DFT results

CsMn$_{4}$Cl$_{9}$ (space group I4$_{1}$/a) by r²SCAN+U+rVV10 => phonon entropy at 50 K 71 J/(mol K), phonon entropy at 100 K 195 J/(mol K), phonon entropy at 200 K 388 J/(mol K), phonon entropy at 298 K 515 J/(mol K), phonon entropy at 600 K 753 J/(mol K), phonon entropy at 1000 K 930 J/(mol K)
RbAgPdF$_{5}$ (space group Imma) by r²SCAN => energy above hull (E$_{hull}$) 55 meV per atom, cohesive energy (E$_{coh}$) 3.34 eV atom⁻¹, D(E$_{F}$) 0.23 per eV per atom, Sommerfeld parameter γ from the bare DOS at E$_{F}$ 4.32 mJ/(mol K²), density 4.82 g/cc
Ta$_{2}$V$_{3}$Si$_{3}$ (space group I4cm) by r²SCAN, harmonic, at constant volume => harmonic phonon specific heat C$_{ph}$ at 298 K using the r2SCAN functional 170.4 J/(mol K)
TeSe (space group I4/mmm) by r²SCAN+rVV10 => energy above hull (E$_{hull}$) 88 meV per atom, cohesive energy (E$_{coh}$) 2.53 eV atom⁻¹, D(E$_{F}$) 0.34 per eV per atom, Sommerfeld parameter γ from the bare DOS at E$_{F}$ 1.60 mJ/(mol K²), density 6.30 g/cc, formation energy with SOC 0.070 eV atom⁻¹
PdAgCuO4 (space group Imma), -0.5% biaxial strain in the (001) plane by PBEsol+DMFT => linear specific heat coefficient γ 17.780 mJ/(mol K²)
GaSnAsO$_{6}$ (space group P$\bar{3}$1c) by r²SCAN => heat capacity C$_{v}$ at 50 K 13.5 J/(mol K), heat capacity C$_{v}$ at 100 K 48.6 J/(mol K), heat capacity C$_{v}$ at 200 K 115.2 J/(mol K), heat capacity C$_{v}$ at 298 K 157.5 J/(mol K), heat capacity C$_{v}$ at 600 K 203.4 J/(mol K), heat capacity C$_{v}$ at 1000 K 216.0 J/(mol K)
Co$_{3}$NiAl$_{4}$ (space group Im$\bar{3}$m) by PBEsol+DMFT => linear specific heat coefficient γ 25.112 mJ/(mol K²)
Ca$_{2}$ZnAl (space group P4/mmm) by r²SCAN => energy above hull (E$_{hull}$) 63 meV per atom, cohesive energy (E$_{coh}$) 2.53 eV atom⁻¹, D(E$_{F}$) 0.41 per eV per atom, Sommerfeld parameter γ from the bare DOS at E$_{F}$ 3.88 mJ/(mol K²), density 2.84 g/cc
Fe4RhPt (space group F-43m) by r²SCAN => energy above hull (E$_{hull}$) 135 meV per atom, cohesive energy (E$_{coh}$) 5.05 eV atom⁻¹, D(E$_{F}$) 0.48 per eV per atom, Sommerfeld parameter γ from the bare DOS at E$_{F}$ 6.72 mJ/(mol K²), density 11.27 g/cc, formation energy with SOC -0.084 eV atom⁻¹
Sc$_{2}$NiAs, (010) thin film, about 9 Å thick (on the ordered crystal's own axes) by PBEsol+DMFT => linear specific heat coefficient γ 12.384 mJ/(mol K²)
orthorhombic CaTiO$_{3}$ (space group Pnma) by PBEsol, harmonic => ratio of upper to lower edge frequency of the lowest phonon band gap (PBEsol, 1 if no gap) 1.32, phonon zero-point energy (ZPE) with the PBEsol functional 62.9 meV per atom, phonon entropy at 298 K calculated with the PBEsol functional 96.5 J/(mol K) [measured: standard entropy 93.65 J/(mol K) (298.15 K, evaluated compilation)]
TlSn$_{2}$Cl$_{5}$ (space group I4/mcm) by r²SCAN+rVV10 => phonon entropy at 50 K 80.8 J/(mol K), phonon entropy at 100 K 172.0 J/(mol K), phonon entropy at 200 K 292.8 J/(mol K), phonon entropy at 298 K 368.8 J/(mol K), phonon entropy at 600 K 506.4 J/(mol K), phonon entropy at 1000 K 607.2 J/(mol K)
MnFe$_{3}$Rh$_{12}$ (space group P4/mmm) by r²SCAN => energy above hull (E$_{hull}$) 21 meV per atom, cohesive energy (E$_{coh}$) 5.29 eV atom⁻¹, D(E$_{F}$) 0.90 per eV per atom, Sommerfeld parameter γ from the bare DOS at E$_{F}$ 33.9 mJ/(mol K²), density 11.15 g/cc
amorphous tin indium aluminum gallium oxide (In/(Sn+In+Al+Ga) = 0.28, Al/(Sn+In+Al+Ga) = 0.25, Ga/(Sn+In+Al+Ga) = 0.18) by r²SCAN+rVV10 (remark: a learned potential made the glass) => lattice vibrational entropy at 300 K 2.27 k_B per atom, E$_{ZPE}$ 72.1 meV per atom
CaBi$_{2}$Cu$_{2}$O$_{4}$Te$_{2}$ (space group I4/mmm) by r²SCAN+rVV10 => energy above hull (E$_{hull}$) 62 meV per atom, cohesive energy (E$_{coh}$) 4.13 eV atom⁻¹, D(E$_{F}$) 0.29 per eV per atom, Sommerfeld parameter γ from the bare DOS at E$_{F}$ 7.6 mJ/(mol K²), density 7.25 g/cc, formation energy with SOC -1.157 eV atom⁻¹
YNiGe (space group Pnma) by r²SCAN, quasi-harmonic to first order, at constant pressure, with the electrons' part, if any => heat capacity at constant pressure at 300 K (r2SCAN) 73.8 J/(mol K)
Co$_{2}$MnAl (space group P4/mmm) by r²SCAN => energy above hull (E$_{hull}$) 28 meV per atom, cohesive energy (E$_{coh}$) 4.40 eV atom⁻¹, D(E$_{F}$) 0.43 per eV per atom, Sommerfeld parameter γ from the bare DOS at E$_{F}$ 4.00 mJ/(mol K²), density 7.30 g/cc
AgCuAl$_{2}$Se$_{4}$ (space group I$\bar{4}$2m) by r²SCAN => heat capacity C$_{v}$ at 50 K 67.2 J/(mol K), heat capacity C$_{v}$ at 100 K 123.2 J/(mol K), heat capacity C$_{v}$ at 200 K 169.6 J/(mol K), heat capacity C$_{v}$ at 298 K 184.8 J/(mol K), heat capacity C$_{v}$ at 600 K 195.2 J/(mol K), heat capacity C$_{v}$ at 1000 K 198.4 J/(mol K)
K4La3NpSe8 (space group R-3m) by r²SCAN+rVV10 => heat capacity C$_{v}$ at 50 K 176 J/(mol K), heat capacity C$_{v}$ at 100 K 314 J/(mol K), heat capacity C$_{v}$ at 200 K 374 J/(mol K), heat capacity C$_{v}$ at 298 K 387 J/(mol K), heat capacity C$_{v}$ at 600 K 397 J/(mol K), heat capacity C$_{v}$ at 1000 K 398 J/(mol K)
Mg$_{13}$Ag$_{3}$ (space group P$\bar{6}$m2) by r²SCAN => energy above hull (E$_{hull}$) 29 meV per atom, cohesive energy (E$_{coh}$) 2.00 eV atom⁻¹, D(E$_{F}$) 0.29 per eV per atom, Sommerfeld parameter γ from the bare DOS at E$_{F}$ 10.7 mJ/(mol K²), density 3.25 g/cc
W2Mn4Al3C3 (space group C2/c) by r²SCAN => energy above hull (E$_{hull}$) 111 meV per atom, cohesive energy (E$_{coh}$) 5.33 eV atom⁻¹, D(E$_{F}$) 0.34 per eV per atom, Sommerfeld parameter γ from the bare DOS at E$_{F}$ 9.6 mJ/(mol K²), density 7.88 g/cc, formation energy with SOC -0.115 eV atom⁻¹
MnNi4Al (space group C2/m) by r²SCAN => energy above hull (E$_{hull}$) 88 meV per atom, cohesive energy (E$_{coh}$) 4.53 eV atom⁻¹, D(E$_{F}$) 0.58 per eV per atom, Sommerfeld parameter γ from the bare DOS at E$_{F}$ 8.22 mJ/(mol K²), density 7.74 g/cc
Y2Rh6P (space group Fm-3m) by r²SCAN => energy above hull (E$_{hull}$) 0.0 meV per atom, cohesive energy (E$_{coh}$) 5.80 eV atom⁻¹, D(E$_{F}$) 0.87 per eV per atom, Sommerfeld parameter γ from the bare DOS at E$_{F}$ 18.54 mJ/(mol K²), density 9.41 g/cc
NiAs-type FeSb by r²SCAN => energy above hull (E$_{hull}$) 90 meV per atom, cohesive energy (E$_{coh}$) 3.52 eV atom⁻¹, D(E$_{F}$) 0.51 per eV per atom, Sommerfeld parameter γ from the bare DOS at E$_{F}$ 2.42 mJ/(mol K²), density 7.99 g/cc, formation energy with SOC 0.092 eV atom⁻¹ [measured: density 8.05 g/cm³ (hexagonal, X-ray diffraction), formation enthalpy -10 kJ/mol]
Sr$_{2}$AlWO$_{6}$ (space group I4/mmm) by r²SCAN+U => phonon entropy at 50 K 13 J/(mol K), phonon entropy at 100 K 53 J/(mol K), phonon entropy at 200 K 137 J/(mol K), phonon entropy at 298 K 208 J/(mol K), phonon entropy at 600 K 359 J/(mol K), phonon entropy at 1000 K 481 J/(mol K)
Hf$_{6}$Al$_{2}$N (space group Fm$\bar{3}$m) by r²SCAN => heat capacity C$_{v}$ at 50 K 76.5 J/(mol K), heat capacity C$_{v}$ at 100 K 141.3 J/(mol K), heat capacity C$_{v}$ at 200 K 189.9 J/(mol K), heat capacity C$_{v}$ at 298 K 206.1 J/(mol K), heat capacity C$_{v}$ at 600 K 219.6 J/(mol K), heat capacity C$_{v}$ at 1000 K 222.3 J/(mol K)
Tl$_{2}$CS$_{3}$ (space group C2/c) by r²SCAN+rVV10 => phonon entropy at 50 K 60.6 J/(mol K), phonon entropy at 100 K 117.0 J/(mol K), phonon entropy at 200 K 189.6 J/(mol K), phonon entropy at 298 K 237.6 J/(mol K), phonon entropy at 600 K 331.8 J/(mol K), phonon entropy at 1000 K 405.6 J/(mol K)
Zn$_{3}$FeO$_{4}$ (space group Amm2) by r²SCAN+U => energy above hull (E$_{hull}$) 35 meV per atom, D(E$_{F}$) 0.03 per eV per atom, Sommerfeld parameter γ from the bare DOS at E$_{F}$ 0.48 mJ/(mol K²), density 5.47 g/cc
Tl$_{2}$Ag$_{2}$GeTe$_{4}$ (space group Fmm2) by r²SCAN+rVV10, harmonic => ω$_{max}$ (r2SCAN) 226 cm⁻¹, S$_{vib}$(298 K, r2SCAN) 486.9 J/(mol K), largest imaginary phonon frequency (r2SCAN, given as negative, 0 if none) 0 cm⁻¹, centroid of the Te-projected phonon DOS calculated with r2SCAN 91 cm⁻¹, mean force constant of Te (r2SCAN) 82 N/m
CaPdAs (space group I4$_{1}$md) by r²SCAN => energy above hull (E$_{hull}$) 0.0 meV per atom, cohesive energy (E$_{coh}$) 4.08 eV atom⁻¹, D(E$_{F}$) 0.32 per eV per atom, Sommerfeld parameter γ from the bare DOS at E$_{F}$ 2.25 mJ/(mol K²), density 5.74 g/cc
Sc$_{2}$AuZn (space group Fm$\bar{3}$m) by r²SCAN => energy above hull (E$_{hull}$) 16 meV per atom, cohesive energy (E$_{coh}$) 3.87 eV atom⁻¹, D(E$_{F}$) 0.61 per eV per atom, Sommerfeld parameter γ from the bare DOS at E$_{F}$ 5.76 mJ/(mol K²), density 7.72 g/cc, formation energy with SOC -0.657 eV atom⁻¹
Co$_{2}$PdRhSe$_{6}$ (space group R3) by r²SCAN => energy above hull (E$_{hull}$) 73 meV per atom, cohesive energy (E$_{coh}$) 3.74 eV atom⁻¹, D(E$_{F}$) 0.38 per eV per atom, Sommerfeld parameter γ from the bare DOS at E$_{F}$ 8.9 mJ/(mol K²), density 7.30 g/cc